DFT results

Task: estimate the r2SCAN, of the electrons alone, at long wavelengths result for Na2CO3 (disodium carbonate) (space group C2/c, monoclinic).
Answer: index of refraction 1.508 and birefringence Δn 0.144
In the lab, Na2CO3 (phase not stated) shows a refractive index of 1.535 (single value).

Q: What does GW (G0W0@PBE) give for wurtzite magnesium monosulfide?
A: The computed E_g (direct) is 5.076 eV.

Task: estimate the DFT-r2SCAN result for CoTiVS4 (space group Imma, orthorhombic).
Answer: max. atomic moment 2.16 μB, J_s 0.00 T, absolute spin polarisation at the Fermi level 100 % and E(lowest non-FM order) − E(FM) -118 meV per magnetic atom

Q: What does HSE (33% exact exchange) defect energies in mass action give for SnS, doped with 10^18.7 cm⁻³ Na, grown at 370 °C with anion share 1 and 10^0 bar of hydrogen, annealed at 250 °C (remark: hydrogen from H2 or its compound with the anion, whichever gives it the lower chemical potential)?
A: The log10 of the hole concentration in cm⁻³ is 18.78, the log10(compensating charge concentration [cm^-3]) is 12.6, the log10 of the solid solubility limit in atoms/cm³ is 19.33 and the dopant chemical potential relative to saturation is -0.157 eV.

Task: estimate the isotropic Eliashberg theory in PBEsol result for LaAuGa (space group I41md, tetragonal).
Answer: superconducting T_c within the isotropic approximation to Eliashberg theory 7.0 K

Task: estimate the DFT-PBEsol result for ScNbO4 (scandium orthoniobate) (space group Pmn21, orthorhombic).
Answer: computed E_g (direct) 2.623 eV
Measurements on ScNbO4 (monoclinic wolframite-type, P2/c) find a band gap of 4.8 eV (powder, UV-vis diffuse reflectance).

Q: What does DFT-PBEsol give for K2ThV2O8 (space group R-3m, rhombohedral)?
A: The volume per atom is 14.8 Å3/atom.

Task: estimate the DFT-PBE result for WIrO4 (space group Pmmm, orthorhombic) (uniaxial strain ε = +0.5% along [100]).
Answer: largest W–ligand distance in the first coordination shell 2.061 Å

Q: What does PET-MAD-S 1.6 (machine-learned potential) give for MgGeN2 (space group P3m1) (+1.6% biaxial strain in the (0001) plane, other dimensions held)?
A: The strain energy is 6.485 meV atom⁻¹ and the half-trace of the in-plane stress tensor (compression negative) is 5.235 GPa.

Q: What does DD-RSH-CAM with spin-orbit coupling give for Nowotny–Juza lithium zinc phosphide?
A: The computed difference between the lowest direct and fundamental band gaps (E_dir − E_g) in DD-RSH-CAM is 0.68 eV.

Q: What does r2SCAN+rVV10 give for ThP2Se6 (space group P42/m, tetragonal)?
A: The net magnetization is 0.00 μB per atom.

Task: estimate the DFT-r2SCAN result for Li11Co2N7 (space group C2, monoclinic) (spin polarization neglected).
Answer: volumetric mass density 2.57 g/cc and energy of cohesion 3.34 eV per atom